Simulation summary

## Th2AuAl3 intermetallic (No. 191)
r²SCAN results
elastic shear modulus: 45 GPa
elastic modulus (E): 116 GPa

## Sc2CoNiGa2 (Pmc21)
PBE results
elastic shear modulus: 40.3 GPa
elastic modulus (E): 108 GPa

## MoNiB (molybdenum nickel boride) (No. 62)
r²SCAN results
elastic shear modulus: 164 GPa
elastic modulus (E): 417 GPa

## Li4Sn intermetallic (No. 166)
r²SCAN results
elastic shear modulus: 14.7 GPa
elastic modulus (E): 37 GPa

## YbAg4 (I4/m)
r²SCAN results
elastic shear modulus: 22.6 GPa
elastic modulus (E): 61.7 GPa

## orthorhombic NiTiSi (No. 62)
PBE results
elastic shear modulus: 104 GPa
elastic modulus (E): 261 GPa

## LaRu2P2 (lanthanum ruthenium phosphide) (No. 139), treated as non-magnetic
r²SCAN results
elastic shear modulus: 69 GPa
elastic modulus (E): 174 GPa

## LuWB4 (lutetium tungsten boride) (No. 65)
r²SCAN results
elastic shear modulus: 202 GPa
elastic modulus (E): 472 GPa

## UCo intermetallic (No. 199)
r²SCAN results
elastic shear modulus: 71.5 GPa
elastic modulus (E): 193 GPa

## Ba2LaAg5S6 (barium lanthanum silver sulfide) (No. 12)
r2SCAN+rVV10 results
elastic shear modulus: 24 GPa
elastic modulus (E): 63 GPa

## B33 PtHf
PBE results
elastic shear modulus: 57 GPa
elastic modulus (E): 154 GPa

## ScNiAs (scandium nickel arsenide) (No. 216)
r²SCAN results
elastic shear modulus: 76 GPa
elastic modulus (E): 189 GPa

## TiZn3Ga2 intermetallic (No. 123)
r²SCAN results
elastic shear modulus: 65 GPa
elastic modulus (E): 163 GPa

## C15 Rh2Y
r²SCAN results
elastic shear modulus: 66 GPa
elastic modulus (E): 175 GPa

## PrIr2B2 (Fddd), no spin
PBE results
elastic shear modulus: 54 GPa
elastic modulus (E): 148 GPa

## MgCu2Al intermetallic (No. 225)
PBE results
elastic shear modulus: 45.4 GPa
elastic modulus (E): 118 GPa

## CeRuRh2B (cerium ruthenium rhodium boride) (No. 123)
r²SCAN results
elastic shear modulus: 66.5 GPa
elastic modulus (E): 180 GPa

## Ta2CuSnAs4 (tantalum copper tin arsenide) (No. 121)
r²SCAN results
elastic shear modulus: 12 GPa
elastic modulus (E): 33 GPa

## silver telluride (Ag2Te) (No. 19)
r2SCAN+rVV10 results
elastic shear modulus: 17 GPa
elastic modulus (E): 47 GPa

## tantalum nitride (TaN) (No. 109), treated as non-magnetic
r²SCAN results
elastic shear modulus: 270 GPa
elastic modulus (E): 648 GPa
experiment: TaN (hcp): Young's modulus = 575.6 GPa

## LaInGaH (lanthanum indium gallium hydride) (No. 187)
r²SCAN results
elastic shear modulus: 42.8 GPa
elastic modulus (E): 106 GPa

## MgB2C2 (No. 44)
r²SCAN results
elastic shear modulus: 110.2 GPa
elastic modulus (E): 269 GPa

## hexagonal hafnium diboride
r²SCAN results
elastic shear modulus: 252 GPa
elastic modulus (E): 570 GPa
experiment: shear modulus = 236 GPa (hexagonal, average shear modulus), Young's modulus = 497 GPa (polycrystal)

## MgIn3 (R-3m)
PBE results
elastic shear modulus: 4 GPa
elastic modulus (E): 10 GPa